Calculations on F on O's site in BiMg2O2(PO4) (Pnma) (site 8d at 0.0 0.5 0.83, in the growth that favours it most) with r2SCAN with HSE06 band edges yield a formation energy at the VBM for charge state +1 of -2.12 eV, a formation energy at the VBM for charge state 0 of 2.00 eV and a formation energy at the VBM for charge state -1 of 5.66 eV. With Stillinger-Weber (force field), we obtain for orthorhombic Hg₂CdSeTe₂ (Imm2, #44) (at 3 GPa) a lowest optical-branch frequency at the BZ center (negative for an imaginary mode) of 46.98 1/cm. Experimentally, CoAs (Cmcm) has a volume of 13.43 Å³/atom (diffraction). With r2SCAN+rVV10, we obtain for tetragonal CoAs (I4/mmm, #139) a cell volume per atom of 17.5 A^3/atom. With optPBE-vdW, we obtain for tetragonal Al₂PAs (P4̄m2, #115) (+2.4% [001] uniaxial strain) an elastic strain energy of 3.223 meV per atom and a σ_uniaxial (tensile > 0) of 2.001 GPa.